Q: What does PBEsol give for orthorhombic LiAl₂TaO₆ [Pnnm, no. 58]?
A: The volume is 9.8 Å³ per atom.

Q: What does r²SCAN give for monoclinic CrU₂S₆ [P2₁/c, no. 14]?
A: The band centre from the Fermi level (filled shells, S 3p) is -2.90 eV.

Q: What does r2SCAN+rVV10 give for orthorhombic cesium hydride (CsH) [Cmcm, no. 63]?
A: The field gradient Vzz (Cs) is -4.03 ×10²¹ V/m², the field gradient's asymmetry (Cs) is 0.80, the quadrupole coupling size (Cs) is 0.335 MHz, the highest NQR line (Cs) is 0.067 MHz, the field gradient Vzz (H) is 0.014 ×10²¹ V/m² and the field gradient's asymmetry (H) is 0.82.

Q: What does r²SCAN give for YCu8In3 [R3m]?
A: The resistivity rise at 300 K is 0.35 % per K, the resistivity at 77 K is 2.8 μΩ cm, the resistivity of 8nm wire along best of three axes at 300 K is 31 μΩ cm, the current weighted mean free path at 300 K is 18 nm, the Drude lifetime at 300 K is 24 fs and the electronic thermal conductivity by Wiedemann Franz at 300 K is 49 W/(m K).

Task: estimate the r2SCAN+rVV10 result for rhombohedral C₈H₂₄F₆N₂Tc [R3̄, no. 148].
Answer: volume 8.5 Å³ per atom
Experiment gives C8H24F6N2Tc (R-3) a volume of 9.01 Å³/atom (200 K, diffraction).

Q: What does r²SCAN give for CaZn3(CO3)4 [R32] (remark: has imaginary modes)?
A: The most imaginary phonon frequency is -54 cm-1, the highest phonon frequency is 1599 cm-1 and the highest longitudinal phonon frequency at gamma is 1599 cm-1.

Task: estimate the r2SCAN with HSE06 band edges result for Fe(Zn) in tetragonal CdZnSi₂P₄ [I4̄, no. 82].
Answer: transition level above valence band (+1/0) 0.43 eV, transition level below conduction band (+1/0) 1.71 eV, transition level above valence band (0/-1) 1.46 eV and transition level below conduction band (0/-1) 0.68 eV

Task: estimate the r2SCAN+rVV10 result for TbMgSb [I4/mmm].
Answer: elongation of the equilibrium shape 1.09, flatness of the equilibrium shape 1, share of the equilibrium shape on its main form of face 47 %, mean surface energy of the equilibrium shape 0.99 J/m², formation energy of a 5 nm particle -0.693 eV per atom and sphericity of the equilibrium shape 0.94

Task: estimate the r²SCAN result for orthorhombic MgBeO₂ [Pna2₁, no. 33].
Answer: static dielectric constant 7.2

Task: estimate the r²SCAN result for monoclinic dipotassium imidodisulfate (K₂NHS₂O₆) [C2/c, no. 15].
Answer: quadrupole coupling size (N) 6.14 MHz, highest NQR line (N) 5.00 MHz, field gradient Vzz (H) 3.56 ×10²¹ V/m², field gradient's asymmetry (H) 0.24, quadrupole coupling size (H) 0.246 MHz and highest NQR line (H) 0.199 MHz

Task: estimate the r²SCAN result for cubic Zr₄Rh₄As₃P [P4̄3m, no. 215].
Answer: calculated band gap 1.48 eV

Task: estimate the r²SCAN result for YNiSi [Pnma].
Answer: superconducting gap 0.11 meV, London penetration depth 68 nm, coherence length 480 nm, Sommerfeld coefficient with phonon enhancement 5.8 mJ/(K² mol of formula units), states of both spins at Fermi level 0.56 per eV per atom and plasma energy 3.5 eV

Task: estimate the r2SCAN with HSE06 band edges result for ErSb on ZnS(110) (remark: this method failed a lab check: a barrier's change between two contacts on one III–V crystal; this method failed a lab check: a barrier's change between two nitrides or other such compounds on Si or Ge; 4f levels left out).
Answer: electron barrier 1.82 eV and hole barrier 1.54 eV

Q: What does Boltzmann equation in the hybrid HSE06 give for α-Mg2V2O7 [P21/c]?
A: The share of the lattice thermal conductivity that is tunnelling between modes at 300 K by the Boltzmann equation in HSE06 is 11.04 %, the ratio of the best direction's lattice thermal conductivity to the worst's at 300 K by the Boltzmann equation in HSE06 is 1.31, the lattice thermal conductivity in HSE06 at 300 K in the worst direction is 4.92 W/(m K), the mean width of the phonons, as a share of their frequency, at 300 K by the Boltzmann equation in HSE06 is 1.62 % and the mean lattice thermal conductivity at 300 K by the Boltzmann equation in HSE06 is 5.84 W/(m K).

Q: What does PET-MAD-S 1.6 (machine-learned potential) give for rhombohedral In₆AlAs₆Sb [R3m, no. 160] (at 2 GPa)?
A: The lowest optical phonon at the zone centre (negative if imaginary) is 23.10 cm⁻¹.

Task: estimate the r²SCAN result for La4MgAl2 [R-3m].
Answer: reflectance (450 nm) 60 %, reflectance (550 nm) 56 %, reflectance (633 nm) 54 % and reflectance (650 nm) 54 %